Calculations on a statistically disordered mixed crystal of Ni₀.₆₂₅Cu₀.₃₇₅WO₄ (P2/c, #13) with r2SCAN+U yield an average volume per atom of 10.8 Å³ per atom.

With r2SCAN+U, we obtain for Ca₂Cu₃O₄Br₂ (I4/mmm, #139) an average volume per atom of 16.8 Å³ per atom.

With MACE-MPA-0 (machine-learned potential), we obtain for Sn₂SeS₃ (R3̄m, #166) an average volume per atom of 24.8 Å³ per atom.

With DFT-PBEsol, we obtain for InSb₂Te (P1̄, #2) an average volume per atom of 29.4 Å³ per atom.

With DFT-r2SCAN, we obtain for AgOsF₆ (R3̄, #148) an average volume per atom of 15.2 Å³ per atom.

With DFT-PBEsol, we obtain for Sc₄PSeS₂ (P2/m, #10) (-2% biaxial strain in the (100) plane) an average volume per atom of 17.7 Å³ per atom.

With DFT-r2SCAN, we obtain for V₅Ru₆Ga (Cmmm, #65) an average volume per atom of 13.4 Å³ per atom.

Calculations on a statistically disordered mixed crystal of Hf₀.₁₁₄Zr₀.₈₈₆S₂ (P3̄m1, #164) with r2SCAN+rVV10 yield an average volume per atom of 22.8 Å³ per atom.

Calculations on ScV₂B₆ (P6/mmm, #191) with LAK yield an average volume per atom of 8.6 Å³ per atom.

Calculations on Y2ScAlO6 (R-3) (-1.6% uniaxial strain along [0001]) with DFT-PBEsol yield an average volume per atom of 11.1 Å³ per atom.

With optPBE-vdW, we obtain for TaW3Pt2 (Cmmm) an average volume per atom of 16.3 Å³ per atom.

With DFT-r2SCAN, we obtain for CeCuPN (P4/nmm, #129) an average volume per atom of 15.9 Å³ per atom.

Calculations on Li₃₁Mg₈Mn₇N₂₈ (P1, #1) with r2SCANh yield an average volume per atom of 9.9 Å³ per atom.

With DFT-PBEsol, we obtain for KGeF3 (P21/m) an average volume per atom of 18.2 Å³ per atom.

With DFT-r2SCAN, we obtain for Fe₅B₆ (Cmmm, #65) an average volume per atom of 7.8 Å³ per atom.

With DFT-r2SCAN, we obtain for ScAgTe₂ (P3m1, #156) an average volume per atom of 29.3 Å³ per atom.

Calculations on SrSiN₂ (I4̄2d, #122) with DFT-r2SCAN yield an average volume per atom of 13.1 Å³ per atom. In the lab, SrSiN2 (P21/c) shows a volume of 13.71 Å³/atom (150 K, diffraction).

With DFT-r2SCAN, we obtain for A-site-ordered perovskite YCu₃Cr₄O₁₂ an average volume per atom of 9.5 Å³ per atom.

Calculations on In2Ge3N4 (C2/m) with DFT-r2SCAN yield an average volume per atom of 15.3 Å³ per atom.

With r2SCAN+D4, we obtain for Ga4BAs5 (R3m) (-1% uniaxial strain along [11-20]) an average volume per atom of 20.6 Å³ per atom.

With DFT-r2SCAN, we obtain for VPt3 (Pmmn) an average volume per atom of 14.6 Å³ per atom. In experiments on VPt3 (Pm-3m), the volume is 14.49 Å³/atom (diffraction).

Calculations on Mn₃Si (Pm3̄m, #221) with DFT-r2SCAN yield an average volume per atom of 12.6 Å³ per atom. As measured, Mn3Si (Fm-3m) has a volume of 11.67 Å³/atom (diffraction).

With MS1, we obtain for Rb2SrSnTe4 (I-42m) an average volume per atom of 41.4 Å³ per atom.

With DFT-r2SCAN, we obtain for CuInAs2Se6 (P31c) an average volume per atom of 26.6 Å³ per atom.